r²SCAN run on RhAuZn2 in P4/mmm finished: mean atomic volume = 14.4 Å^3/atom
GGA-PBE run on Ba2As in P-3m1 finished: mean atomic volume = 53.3 Å^3/atom; vs experiment: Ba2As (I4/mmm): volume = 38.07 Å³/atom (diffraction)
LDA run on B1 NaBr finished: mean atomic volume = 24.3 Å^3/atom; vs experiment: volume = 26.65 Å³/atom (305 K, diffraction)
r²SCAN+rVV10 run on Bi5TiSr3 in P6_3/mcm finished: mean atomic volume = 31.0 Å^3/atom